- KInSe2 [I-4m2, tetragonal], with the lattice vectors of KInS2: r2SCAN meta-GGA calculated Eg (direct) 1.953 eV [expt.: KInSe2 (C2/c): optical gap 2.71 eV (at an unstated temperature, from a Tauc plot of absorption, on a film)]
- BaAs2P [C2/m]: DFT-LDA lowest Γ-point phonon frequency excluding acoustic modes (imaginary reported as negative) 54.90 cm⁻¹
- a-Sc40O60, Y on the Sc site (YSc), mean across sites: HSE06 hybrid DFT (remark: this method missed its lab check; a learned potential made the glass; only 3 of 6 sites gave a value) unrelaxed charge transition level from E_VBM, +1 → 0 in the +1 geometry 2.77 eV, vertical defect level below Ec, charge state +1 to 0 2.77 eV
- CuNi2Te3 [P2_1/m, monoclinic]: r2SCAN+rVV10 DOS(EF) (with SOC) 0.52 per eV per atom
- hexagonal P4O10 [R3c]: r2SCAN+rVV10 energy above hull (E_hull) 61 meV atom⁻¹, atomization energy per atom 5.15 eV atom⁻¹, density ρ 2.48 g/cm3 [expt.: cohesive energy 4.9512 eV per atom (hexagonal, 0 K), density 2.3 g/cm³ (H-form)]
- YBiO4 [I4_1/a, tetragonal], holes: r2SCAN + spin-orbit coupling (remark: The undoped crystal's own electrons and holes change the coefficient by 10 μV/K or more up to 10¹⁸ per cm³ at 900 K, and the second set's often at heavier doping and lower temperature too. Those values hang on the gap, and on giving electrons and holes the same relaxation time. r2SCAN usually makes a gap too narrow. HSE06 gives these bands a gap of 2.52 eV) 900 K Seebeck coefficient when doped to 1e+18 carriers per cubic centimeter 860 uV/K, 900 K Seebeck coefficient when doped to 1e+19 carriers per cubic centimeter 698 uV/K, 900 K Seebeck coefficient when doped to 1e+20 carriers per cubic centimeter 500 uV/K, 900 K Seebeck coefficient when doped to 1e+21 carriers per cubic centimeter 300 uV/K
- CaHg(CO3)2 [R-3]: r2SCAN meta-GGA V/N 12.3 Å^3/atom
- Ba2NdNbO6 [Fm-3m], electrons: r2SCAN + spin-orbit coupling (S²σ/τ)_max at room temperature 37 ×10¹⁰ W/(m K² s), (S²σ/τ)_max at T = 600 K 72 ×10¹⁰ W/(m K² s), (S²σ/τ)_max at T = 900 K 100 ×10¹⁰ W/(m K² s)
- Ca3SeTe2 [P-3m1, trigonal]: HSE06 hybrid DFT Debye temperature derived from elastic moduli 274.6 K
- Hf2Pd [I4/mmm, tetragonal]: r2SCAN meta-GGA lowest Γ-point phonon frequency excluding acoustic modes (imaginary reported as negative) 111.3 cm⁻¹
- C8H11NO7 [P-1, triclinic], (10-1) facet, top layer H, then H2O: r2SCAN+rVV10 γ_surf 0.18 J m-2
- CdS(110) (F-43m)/Sr2PdO3(001) (Immm): r2SCAN+rVV10 work of separation 0.67 J m-2, shortest interatomic distance across the interface 2.28 angstrom, interface dipole Δ 2.09 eV
- La4Pt [I4/m]: r2SCAN meta-GGA La-site Vzz 8.47 ×10²¹ V/m², magnitude of the La quadrupole coupling constant 42.2 MHz, max. NQR freq. (La) 8.91 MHz
- BaMg5Sb4 [P-3m1, trigonal], electron carriers: HSE06 + spin-orbit coupling (S²σ/τ)_max at room temperature 12 ×10¹⁰ W/(m K² s), (S²σ/τ)_max at T = 600 K 31 ×10¹⁰ W/(m K² s), (S²σ/τ)_max at T = 900 K 50 ×10¹⁰ W/(m K² s)
- Cu2CdSiSe4 [Pmn2_1, orthorhombic]: r2SCAN+rVV10 maximum M2 (longitudinal acoustic mode) 20.42 10⁻¹⁵ s³/kg, maximum n⁷p²/(ρv) for Brillouin scattering 120.6 10⁻⁹ m² s/kg, mean refractive index change per unit pressure -5.62 10⁻³ per GPa, stress-optical constant C_max 34.8 per TPa
- Ti5Al [Cmmm, orthorhombic]: DFT (PBEsol) lowest Γ-point phonon frequency excluding acoustic modes (imaginary reported as negative) 162.6 cm⁻¹
- Ca3Ga2P4 [Pnnm], at 300 K: r2SCAN meta-GGA median velocity of phonons carrying heat along the worst-conducting direction 2.2 km s⁻¹, median heat-carrier lifetime in the least thermally conductive direction 13 ps
- TaRu5 [P-62m, hexagonal], 99Ru Mössbauer parameters: r2SCAN meta-GGA average isomer shift relative to Ru metal 0.02 mm/s
- SrZrWO6 [P-31c, trigonal], electron carriers: HSE06 + spin-orbit coupling (remark: The electrons are so heavy that they may hop rather than move in bands, which the calculation assumes) (S²σ/τ)_max at room temperature 5.6 ×10¹⁰ W/(m K² s), (S²σ/τ)_max at T = 600 K 6.3 ×10¹⁰ W/(m K² s), (S²σ/τ)_max at T = 900 K 6.3 ×10¹⁰ W/(m K² s)
- HP-ErAgSn: r2SCAN meta-GGA density ρ 9.49 g/cm3, formation energy ΔEcp relative to the most competing phases 21 meV atom⁻¹, density of states at the Fermi level 0.13 per eV per atom
- Y3Fe8Al [R3m]: r2SCAN meta-GGA shortest Fe–Fe bond length 2.47 angstrom, minimum Fe–Al interatomic distance 2.88 angstrom, minimum Y–Fe interatomic distance 2.91 angstrom
- Nb2BC [Amm2], on the lattice of V2BC: HSE06 hybrid DFT lowest Γ-point phonon frequency excluding acoustic modes (imaginary reported as negative) 299.9 cm⁻¹
- Ti6CoIn2 [P-62m, hexagonal], Pb on the In site (PbIn), 1-in-6 replacement: r2SCAN meta-GGA substitutional energy 0.02 eV
- NiSi2(111) (Fm-3m)/ScN(100) (Fm-3m): r2SCAN+rVV10 (remark: this method failed a lab check: work of separation) work of separation 1.74 J m-2